[WC] calcium palladium phosphide (CaPd2P2) in No. 69: density of states N(E) averaged over approximately EF ± 0.4 eV = 0.375 states/eV per atom
[DFT-PBEsol] zirconium aluminum nitride (Zr4AlN3) in No. 194, at 5 GPa: density of states N(E) averaged over approximately EF ± 0.4 eV = 0.247 states/eV per atom
[DFT-PBE] Ca3Pb intermetallic in No. 221 (remark: doubtful): density of states N(E) averaged over approximately EF ± 0.4 eV = 0.384 states/eV per atom
[DFT-PBE] Zr2Hf4C3N3 in No. 8: density of states N(E) averaged over approximately EF ± 0.4 eV = 0.234 states/eV per atom
[DFT-PBEsol] potassium lanthanum molybdenum oxide (KLaMoO4) in No. 129, Bi incorporated on the Mo sublattice (Bi_Mo), 1 in 4: density of states N(E) averaged over approximately EF ± 0.4 eV = 0.281 states/eV per atom, near-EF spin polarization = 43.20 %, M_tot per cell = 3.707 μB, maximum local spin moment = 0.507 μB
[DFT-PBE] CuHf2Sb3 in P-4m2, neutral Sb vacancy (5-fold site), 24-atom cell: density of states N(E) averaged over approximately EF ± 0.4 eV = 0.596 states/eV per atom
[DFT-PBE] VW intermetallic in No. 221: density of states N(E) averaged over approximately EF ± 0.4 eV = 0.764 states/eV per atom
[DFT-PBEsol] Mo in Im-3m: density of states N(E) averaged over approximately EF ± 0.4 eV = 0.649 states/eV per atom, Voigt–Reuss–Hill shear modulus = 125.4 GPa, VRH Young's modulus = 327.4 GPa, C11 = 493.7 GPa, C12 = 174.7 GPa, C44 = 106.6 GPa [lab value: shear modulus = 125.6 GPa, Young's modulus = 324 GPa (bcc), C11 = 460 GPa (bcc), C12 = 158 GPa (single crystal, 300 K), C44 = 110 GPa (bcc, single crystal, 298 K)]
[DFT-PBE] Mg5AgAuZn5 intermetallic in No. 6, -1.5% biaxial strain in the (010) plane, other dimensions held (remark: doubtful: the average over energy may be far from the value at the Fermi level itself, and can even change the other way): density of states N(E) averaged over approximately EF ± 0.4 eV = 0.323 states/eV per atom
[DFT (LDA)] titanium tantalum niobium carbide (TiTa2NbC4) in No. 65, Ge incorporated on the C sublattice (Ge_C) (next to 1 Nb, 4 Ta and 1 Ti), 12.5% Ge: density of states N(E) averaged over approximately EF ± 0.4 eV = 0.332 states/eV per atom
[AM05] ScAu intermetallic in No. 166: density of states N(E) averaged over approximately EF ± 0.4 eV = 0.828 states/eV per atom
[DFT-PBE] germanium-I: density of states N(E) averaged over approximately EF ± 0.4 eV = 0.043 states/eV per atom